formula, symmetry, case, observed, method, result
CoCu11, No. 12, +4.5% biaxial strain in the (010) plane, -, r2SCAN, lattice constant a 8.774 Å; lattice constant b 7.384 Å; lattice constant c 4.574 Å; density 8.634 g/cm³; mean distance to the nearest neighbour 2.460 Å; shortest distance from Co to its first shell of neighbours 2.463 Å
Ge4SSe3, No. 6, "substitutional Ga on the Ge site (Ga_Ge) (site 3 of 4), 6.25% Ga", -, r²SCAN+rVV10, lattice constant a 4.575 Å; lattice constant b 3.734 Å; lattice constant c 10.71 Å; mean distance from the doped site to its 3 nearest neighbours 2.468 Å; change in volume per atom -0.854 %
α-CaB2H8, No. 70, -, -, HSE06, lattice constant a 7.427 Å; lattice constant b 8.731 Å; lattice constant c 13.07 Å
TaRuNiAl, No. 99, -, -, r2SCAN, lattice constant a 2.993 Å; lattice constant c 6.217 Å; density 10.96 g/cm³; mean distance to the nearest neighbour 2.582 Å
TbTe, Fm-3m, -, a = 6.137 Å (diffraction), PBEsol, lattice constant a 6.148 Å; density 8.191 g/cm³; mean distance to the nearest neighbour 3.074 Å; shortest distance from Te to its first shell of neighbours 3.074 Å; longest distance from Te to its first shell of neighbours 3.074 Å
nickel aluminum oxide, No. 141, "substitutional Hg on the Al site (Hg_Al), 1 in 8", -, PBEsol, lattice constant a 5.791 Å; lattice constant c 8.197 Å; mean distance from the doped site to its 6 nearest neighbours 2.256 Å; change in volume per atom 4.505 %
Zr6GeBi2, No. 174, -, -, r2SCAN, lattice constant a 7.712 Å; lattice constant c 3.994 Å; density 8.377 g/cm³; mean distance to the nearest neighbour 2.864 Å; mean distance from Zr to its 8 nearest neighbours 3.090 Å
Ni5Cu3In4, No. 10, -, -, r2SCAN, lattice constant a 5.250 Å; lattice constant b 4.129 Å; lattice constant c 7.736 Å